First-principles data

crystal  space group  case  theory  remark  result  experiment
LuYO₂Te  P4/nmm  -  r2SCAN meta-GGA  -  calculated band-gap energy 1.23 eV  -
L21 LuAu₂In  -  -  r2SCAN meta-GGA  -  theoretical density 14.05 g cm⁻³; formation energy ΔEcp relative to the most competing phases 10 meV/atom; cohesive energy (E_coh) 4.12 eV atom⁻¹; density of states at the Fermi level 0.39 per eV per atom  -
rock-salt BaSe  Fm-3m  -  DFT (PBEsol)  without LO-TO splitting  maximum zone-center phonon frequency (no LO-TO splitting) 107 1/cm  highest zone-centre phonon 100 cm⁻¹ (infrared reflection TO mode)
Y3GaO6  Cmc21  -0.5% uniaxial strain along [001]  DFT (PBEsol)  -  cell length a 8.803 Å; unit-cell parameter b 11.04 Å; lattice parameter c 5.353 Å; theoretical density 5.520 g cm⁻³; average nearest-neighbor distance ⟨dNN⟩ 2.027 Å; d_min(Ga–first shell) 1.835 Å  Y3GaO6 (Cmc21): a = 8.843, b = 11.098, c = 5.398 Å (powder, 295 K, X-ray diffraction, on the paper's own axes)
scandium indium nitride (ScInN₂)  R3m  -  DFT (PBE)  -  orientationally averaged effective hole mass (harmonic average) 0.928 mₑ; shear modulus (VRH average) 46.64 GPa; VRH-averaged elastic modulus E 125.2 GPa; elastic stiffness coefficient c11 219.7 GPa; elastic stiffness coefficient c12 103.5 GPa  -
RbNb(PO₄)₂  C2/c  -  r2SCAN meta-GGA  -  theoretical density 3.20 g cm⁻³; formation energy ΔEcp relative to the most competing phases -14 meV/atom; cohesive energy (E_coh) 5.66 eV atom⁻¹  -
15R-ZnS  R3m  -  r2SCAN meta-GGA  -  average volume per atom 19.6 Å³/atom  volume 19.85 Å³/atom (15-layer polytype, diffraction)
iron chloride (FeCl₂)  R3̄m  freestanding sheet, layer count 1  rev-vdW-DF2  -  energy of cleavage 0.24 J/m2  -